Simulation summary

We ran PBE on NiAs-type NiSe (remark: without LO-TO splitting) and found that its top zone-centre optical mode is 213 cm^-1.

We ran r²SCAN+rVV10 on orthorhombic Cs2SeS in #44 and found that its shear modulus is 2.5 GPa and its Young's modulus E is 7 GPa.

We ran EAM (force field) on WTaCuAl5 in P4/mmm and found that its volume is 16.1 Å³/atom.

We ran r2SCAN on tetragonal Mg4As2N in #139 and found that its electrical resistivity due to phonon scattering at 300 K in the direction of highest conductivity, calculated with r²SCAN is 55.56 micro-ohm cm, its ρ_max/ρ_min over crystal directions in r2SCAN is 1.43, its phonon contribution to the resistivity at 77 K (Ziman formula, r2SCAN meta-GGA) is 9.31 micro-ohm cm, its phonon-limited temperature coefficient of resistivity α (300 K) is 0.37 % per K, its τ_Drude (300 K, r2SCAN) is 9.2 fs and its plasma energy ħω_p (r2SCAN) is 2.93 eV.

We ran r2SCAN on orthorhombic Li3AuS2 in #72 and found that its theoretical Kane energy at the minimum direct band gap is 0.27 eV.

When L12 ScAl3 is calculated with r2SCAN, the mass per unit volume is 3.07 g/cm^3, the energy relative to the most stable decomposition products is -81 meV atom⁻¹, the cohesive energy is 4.18 eV atom⁻¹ and the density of states at the Fermi level is 0.31 per eV per atom. In the lab, it shows a density of 3.032 g/cm³ (X-ray density).

We ran PBEsol+DMFT at 600 K, paramagnetic on orthorhombic VO2 in #29 (double counting: following, kelvin: 600) and found that its DMFT gap in the paramagnetic phase is 0.0 eV, its correlation-induced mass enhancement calculated with DMFT is 4.2, its γ_DMFT per f.u. is 40.5 mJ/(mol K²), its largest persistent on-site moment along one axis in the paramagnetic DMFT solution is 0.9 μB and its largest instantaneous local magnetic moment along one axis from DMFT is 1.57 μB. In the lab, VO2 (phase not stated) shows an optical gap of 0.6 eV (semiconducting low-temperature phase, approximate, gradual absorption edge, optical absorption).

When cubic ScRhPdSn in #216 is calculated with r2SCAN, the formation energy is -0.87 eV atom⁻¹.

We ran PBEsol on monoclinic Cs3CoS3 in #12 and found that its maximum local magnetic moment is 1.87 μB, its μ_0M_s is 0.00 T, its magnitude of the spin polarization at the Fermi level is 0.0 % and its ferromagnetic stabilization energy relative to the lowest competing magnetic order is -41 meV per magnetic atom.

We ran PBEsol on wurtzite BP in P63mc (at 8 GPa) and found that its Voigt–Reuss–Hill shear modulus is 172.8 GPa, its VRH Young's modulus is 402.2 GPa, its elastic modulus C11 is 458.2 GPa, its elastic modulus C12 is 86.58 GPa and its elastic modulus C13 is 46.57 GPa. Measurements on BP (F-43m) at ambient pressure find a shear modulus of 157 GPa (polycrystal, derived from nanoindentation modulus and X-ray bulk modulus) and a Young's modulus of 362 GPa (polycrystal, nanoindentation).

We ran PBEsol on trigonal Zn2STe in #156 (-2% biaxial strain in the (0001) plane) and found that its lattice parameter a is 3.955 Å, its c-axis lattice parameter is 6.724 Å, its mass per unit volume is 5.295 g/cm^3, its mean NN distance is 2.382 Å, its shortest Te nearest-neighbour distance is 2.543 Å and its longest Te–neighbour distance in the first coordination sphere is 2.625 Å.

We ran r²SCAN, from the Fermi surface on tetragonal Mn2Th4Sb3N4 in #139 and found that its directionally averaged Drude plasma energy is 2.57 eV.